Task: estimate the PET-OMAD-S (machine-learned potential) result for InGaAlAs<sub>3</sub> in Imm2.
Answer: VRH shear modulus G 30.32 GPa, VRH Young's modulus 78.05 GPa, ν<sub>VRH</sub> 0.287, Vickers hardness (empirical model) 4.578 GPa, polycrystalline longitudinal sound velocity 4.543 km s⁻¹ and transverse acoustic velocity v<sub>T</sub> in polycrystalline form 2.482 km s⁻¹

Task: estimate the PET-OMAD-S (machine-learned potential) result for half-Heusler MgAgSb (at 3 GPa).
Answer: VRH shear modulus G 17.95 GPa, VRH Young's modulus 49.94 GPa, elastic stiffness constant C<sub>11</sub> 87.00 GPa, elastic stiffness constant C<sub>12</sub> 70.91 GPa, elastic stiffness constant C<sub>44</sub> 30.46 GPa and ν<sub>VRH</sub> 0.391
Measurements on MgAgSb (I-4c2) find a Young's modulus of 55 GPa (polycrystal, nanostructure, indentation).

Task: estimate the PET-OMAD-S (machine-learned potential) result for Sr<sub>2</sub>NI in R-3m.
Answer: VRH shear modulus G 26.35 GPa, VRH Young's modulus 65.79 GPa, elastic stiffness constant C<sub>11</sub> 89.78 GPa, elastic stiffness constant C<sub>12</sub> 25.29 GPa, elastic stiffness constant C<sub>13</sub> 21.58 GPa and elastic stiffness constant C<sub>33</sub> 77.13 GPa

Q: What does PET-OMAD-S (machine-learned potential) give for AlB2-type ZrB<sub>2</sub> (at 10 GPa)?
A: The VRH shear modulus G is 223.8 GPa, the VRH Young's modulus is 519.3 GPa, the elastic stiffness constant C<sub>11</sub> is 569.0 GPa, the elastic stiffness constant C<sub>12</sub> is 58.57 GPa, the elastic stiffness constant C<sub>13</sub> is 158.8 GPa and the elastic stiffness constant C<sub>33</sub> is 406.5 GPa.
When ZrB2 (P6/mmm) at ambient pressure is measured, the shear modulus is 225 GPa (298 K, common value for TiB2, ZrB2 and HfB2), the Young's modulus is 490 GPa (ceramic, >95% dense), the C11 is 567.8 GPa (single crystal, 300 K), the C12 is 56.9 GPa (single crystal, 300 K), the C13 is 120.5 GPa (single crystal, 300 K) and the C33 is 436.1 GPa (single crystal, 300 K).

Task: estimate the DFT (LDA) result for InGa3Sb4 in P-43m.
Answer: VRH shear modulus G 28.92 GPa, VRH Young's modulus 73.61 GPa, highest zone-center phonon frequency of the computed cell 216.8 cm^-1, enthalpy of mixing ΔH<sub>mix</sub> from the F-43m end members GaSb and InSb 12.11 meV per atom, ν<sub>VRH</sub> 0.272 and Vickers hardness (empirical model) 4.367 GPa

Q: What does PET-OMAD-S (machine-learned potential) give for rock salt SrTe in Fm-3m?
A: The VRH shear modulus G is 20.37 GPa, the VRH Young's modulus is 50.55 GPa, the elastic stiffness constant C<sub>11</sub> is 80.72 GPa, the elastic stiffness constant C<sub>12</sub> is 8.36 GPa, the elastic stiffness constant C<sub>44</sub> is 13.60 GPa and the highest zone-center phonon frequency of the computed cell is 126.3 cm^-1.

Task: estimate the SevenNet-l3i5 (machine-learned potential) result for HfWN<sub>2</sub> in P-6.
Answer: VRH shear modulus G 86.35 GPa, VRH Young's modulus 235.6 GPa, elastic stiffness constant C<sub>11</sub> 388.2 GPa, elastic stiffness constant C<sub>12</sub> 278.9 GPa, elastic stiffness constant C<sub>13</sub> 204.0 GPa and elastic stiffness constant C<sub>33</sub> 458.2 GPa

Q: What does DFT (PBEsol) give for Li2O in Fm-3m?
A: The VRH shear modulus G is 71.05 GPa, the VRH Young's modulus is 166.0 GPa, the elastic stiffness constant C<sub>11</sub> is 209.3 GPa, the elastic stiffness constant C<sub>12</sub> is 20.34 GPa and the elastic stiffness constant C<sub>44</sub> is 58.63 GPa.
When Li2O (Fm-3m) is measured, the Young's modulus is 140 GPa (ceramic), the C11 is 202 GPa (300 K, inelastic neutron scattering), the C12 is 21.5 GPa (300 K, inelastic neutron scattering) and the C44 is 67 GPa.

Task: estimate the DFT (PBEsol) result for rock salt PbSe (at 2 GPa).
Answer: VRH shear modulus G 31.81 GPa, VRH Young's modulus 81.55 GPa, elastic stiffness constant C<sub>11</sub> 161.0 GPa, elastic stiffness constant C<sub>12</sub> 12.95 GPa, elastic stiffness constant C<sub>44</sub> 16.59 GPa and ν<sub>VRH</sub> 0.282
Experiment gives PbSe (Fm-3m) at ambient pressure a Young's modulus of 64.8 GPa, a C11 of 123.7 GPa (300 K), a C44 of 15.9 GPa (300 K) and a Poisson's ratio of 0.28. Experiment gives PbSe (cubic, Fm-3m) at ambient pressure a C12 of 19 GPa. Experiment gives PbSe (rock salt, Fm-3m) at ambient pressure a shear modulus of 25.3 GPa (ultrasonic sound velocity).

Q: What does DFT (PBEsol) give for rock salt CsCl in Fm-3m?
A: The VRH shear modulus G is 6.70 GPa, the VRH Young's modulus is 17.47 GPa, the elastic stiffness constant C<sub>11</sub> is 34.25 GPa, the elastic stiffness constant C<sub>12</sub> is 5.05 GPa and the elastic stiffness constant C<sub>44</sub> is 3.74 GPa.
Measurements on CsCl (cubic, Pm-3m) find a shear modulus of 10 GPa (polycrystal, 293 K) and a Young's modulus of 25 GPa (293 K, polycrystal average from single-crystal data).

Q: What does DFT (r2SCAN) give for cinnabar-type CdTe (on the lattice of HgTe)?
A: The VRH shear modulus G is 17.33 GPa, the VRH Young's modulus is 45.01 GPa, the elastic stiffness constant C<sub>11</sub> is 56.99 GPa, the elastic stiffness constant C<sub>12</sub> is 21.98 GPa, the elastic stiffness constant C<sub>13</sub> is 28.93 GPa and the elastic stiffness constant C<sub>33</sub> is 63.58 GPa.
Experiment gives unstrained CdTe (F-43m) a shear modulus of 14.2 GPa. Experiment gives unstrained CdTe (zincblende, F-43m) a Young's modulus of 37 GPa.

Q: What does PET-MAD-S 1.6 (machine-learned potential) give for BeZnSeTe in P3m1?
A: The VRH shear modulus G is 34.42 GPa, the VRH Young's modulus is 86.06 GPa, the elastic stiffness constant C<sub>11</sub> is 104.5 GPa, the elastic stiffness constant C<sub>12</sub> is 37.32 GPa, the elastic stiffness constant C<sub>13</sub> is 25.37 GPa and the elastic stiffness constant C<sub>33</sub> is 132.1 GPa.